DFT results

| formula | symmetry | case | functional | remark | result | measured |
|---|---|---|---|---|---|---|
| SrNiMnGe2 | I-4m2 | -1% biaxial strain in the (110) plane | DFT (PBEsol) | - | DOS within ~0.2 eV of E$_F$ 0.670 states/eV per atom; spin polarisation in the vicinity of the Fermi level 9.69 %; largest local spin magnetic moment μ$_{spin}$ 2.694 μ_B; ΔE vs. the undeformed cell 1.463 meV per atom; average in-plane normal stress (+ tensile, − compressive) -1.259 GPa | - |
| Ti3Ru2Fe | P4/mmm | at 3 GPa | OFR2 | - | DOS within ~0.2 eV of E$_F$ 0.266 states/eV per atom | - |
| Ti$_2$AgCu | P4mm, tetragonal | - | TM | - | DOS within ~0.2 eV of E$_F$ 0.594 states/eV per atom; ⟨v$_F$⟩ 3.610 10⁵ m/s | - |
| Ti2TaIr | P42/mmc | - | r2SCAN meta-GGA | - | DOS within ~0.2 eV of E$_F$ 0.968 states/eV per atom; E − E(Ama2) 2.38 meV per atom | - |
| Sc$_4$AuAg$_2$Cd | R$\bar{3}$m, rhombohedral | - | BEEF-vdW | - | DOS within ~0.2 eV of E$_F$ 1.005 states/eV per atom | - |
| Ir2TiAl4 | R-3m | - | HSEsol | - | DOS within ~0.2 eV of E$_F$ 0.229 states/eV per atom | - |
| Mg$_2$HgN$_2$ | I4/mmm, tetragonal | - | PBEsol+D3(BJ) | - | DOS within ~0.2 eV of E$_F$ 0.241 states/eV per atom | - |
| Ir$_6$SiGe | I$\bar{4}$2m, tetragonal | +2.25% uniaxial strain along [001] | HSE06 hybrid DFT | - | DOS within ~0.2 eV of E$_F$ 0.436 states/eV per atom; ΔE vs. the undeformed cell 8.888 meV per atom; uniaxial stress (tension positive) 9.084 GPa | - |
| HfTa$_3$Rh$_4$ | Cm, monoclinic | - | optB86b-vdW | - | DOS within ~0.2 eV of E$_F$ 0.778 states/eV per atom | - |
| BaIrNiZn | R3m, rhombohedral | (11$\bar{2}$0) facet, 8.5 Å film | r2SCAN meta-GGA | - | DOS within ~0.2 eV of E$_F$ 0.728 states/eV per atom | - |
| Nb$_6$WAl | Pm$\bar{3}$, cubic | - | rev-vdW-DF2 | - | DOS within ~0.2 eV of E$_F$ 0.776 states/eV per atom | - |
| Zr$_2$VAl$_3$ | R$\bar{3}$m, rhombohedral | -1.2% uniaxial strain along [0001] | HSE12s | - | DOS within ~0.2 eV of E$_F$ 0.400 states/eV per atom; spin polarisation in the vicinity of the Fermi level 25.82 %; largest local spin magnetic moment μ$_{spin}$ 2.261 μ_B | - |
| Ti$_2$CGe | R3m, rhombohedral | - | r²SCAN+SOC | - | DOS within ~0.2 eV of E$_F$ 0.430 states/eV per atom; ⟨v$_F$⟩ 4.733 10⁵ m/s | - |
| SrAuAg | C2/m, monoclinic | - | DFT-LDA | - | DOS within ~0.2 eV of E$_F$ 0.324 states/eV per atom | - |
| TiNb$_2$Al$_2$ | P4/mbm, tetragonal | - | HSEsol+SOC | - | DOS within ~0.2 eV of E$_F$ 0.504 states/eV per atom | - |
| Fr2ZnF5 | P4/mmm | -1% uniaxial strain along [110] | optB88-vdW | doubtful: the average over energy may be far from the value at the Fermi level itself, and can even change the other way | DOS within ~0.2 eV of E$_F$ 0.895 states/eV per atom | - |
| BaGaO3 | Pm-3m | - | TPSS | - | DOS within ~0.2 eV of E$_F$ 1.118 states/eV per atom | - |
| YAl | Cmcm, orthorhombic | (001) facet, 6.6 Å film | rev-vdW-DF2 | - | DOS within ~0.2 eV of E$_F$ 0.689 states/eV per atom | - |
| Ba$_3$Ca | P$\bar{6}$m2, hexagonal | (11$\bar{2}$0) facet, 8.4 Å film | HSEsol | doubtful: a label or description may not fit the structure that was computed | DOS within ~0.2 eV of E$_F$ 1.076 states/eV per atom | - |
| Ta$_7$Ir | Pm$\bar{3}$, cubic | - | r2SCAN meta-GGA | - | DOS within ~0.2 eV of E$_F$ 0.794 states/eV per atom; arithmetic mean of the Voigt and Reuss shear moduli 98.17 GPa; aggregate Young's modulus Y (VRH) 257.8 GPa; stiffness matrix element C11 394.5 GPa; stiffness matrix element C12 147.8 GPa; stiffness matrix element C44 84.22 GPa | - |
| L12 CrPt$_3$ | - | +0.75% biaxial strain in the (110) plane | DFT (PBEsol) | - | DOS within ~0.2 eV of E$_F$ 1.199 states/eV per atom; ⟨v$_F$⟩ 2.948 10⁵ m/s; spin polarisation in the vicinity of the Fermi level 58.24 %; largest local spin magnetic moment μ$_{spin}$ 2.698 μ_B; ΔE vs. the undeformed cell 2.363 meV per atom; average in-plane normal stress (+ tensile, − compressive) 3.448 GPa | unstrained CrPt3 (Pm-3m): ordered moment 2.88 μB (for Cr, polarized neutron diffraction) |
| TiWN | Imma, orthorhombic | - | HSE06 hybrid DFT | - | DOS within ~0.2 eV of E$_F$ 0.370 states/eV per atom | - |
| Ta$_3$Mo | - | thin (100)-oriented layer, about 9 Å thick ({110} on the underlying cubic axes), with V for the outermost Mo | HISS | - | DOS within ~0.2 eV of E$_F$ 0.798 states/eV per atom | - |
| NaAgBr$_6$ | R$\bar{3}$, rhombohedral | - | r²SCAN+SOC | - | DOS within ~0.2 eV of E$_F$ 0.816 states/eV per atom | - |
| Sc$_3$Ni$_2$Cd | P4/mmm, tetragonal | - | DFT (PBEsol) | - | DOS within ~0.2 eV of E$_F$ 0.706 states/eV per atom; arithmetic mean of the Voigt and Reuss shear moduli 42.35 GPa; aggregate Young's modulus Y (VRH) 110.9 GPa; stiffness matrix element C11 162.7 GPa; stiffness matrix element C12 61.40 GPa; stiffness matrix element C13 78.64 GPa | - |
| In$_2$GaNSb$_2$ | P3m1, trigonal | -1.5% biaxial strain in the (11-20) plane | HSEsol | - | DOS within ~0.2 eV of E$_F$ 0.122 states/eV per atom | - |
| SrZnInGa2 | Imm2 | - | r2SCAN meta-GGA | - | DOS within ~0.2 eV of E$_F$ 0.243 states/eV per atom; ħω_p (directional average) 5.128 eV; orientation-averaged ρλ product 18.90 10⁻¹⁶ Ω m² | - |
| MnAg$_3$Se$_4$ | I$\bar{4}$2m, tetragonal | (100) facet, 5.8 Å film | r²SCAN+rVV10 | - | DOS within ~0.2 eV of E$_F$ 0.365 states/eV per atom; spin polarisation in the vicinity of the Fermi level 90.98 %; largest local spin magnetic moment μ$_{spin}$ 3.159 μ_B | - |
| SrCu2Ge2 | I4/mmm | - | AM05 | - | DOS within ~0.2 eV of E$_F$ 0.310 states/eV per atom | - |
| NbB$_4$ | Immm, orthorhombic | - | HISS | - | DOS within ~0.2 eV of E$_F$ 0.238 states/eV per atom; arithmetic mean of the Voigt and Reuss shear moduli 222.2 GPa; aggregate Young's modulus Y (VRH) 522.3 GPa; ν (Hill average) 0.175; polycrystalline longitudinal sound velocity 10.56 km s⁻¹; transverse wave speed c$_T$ in a polycrystalline solid 6.625 km s⁻¹ | - |
| Nb4N5 | I4/m | (100) surface, 6.8 Å film | HSE06 hybrid DFT | - | DOS within ~0.2 eV of E$_F$ 0.213 states/eV per atom | - |
| Ag3Au3O4 | R-3m | +3.6% uniaxial strain along [0001] | r2SCAN meta-GGA | - | DOS within ~0.2 eV of E$_F$ 0.712 states/eV per atom; ΔE vs. the undeformed cell 2.941 meV per atom; uniaxial stress (tension positive) 1.731 GPa | - |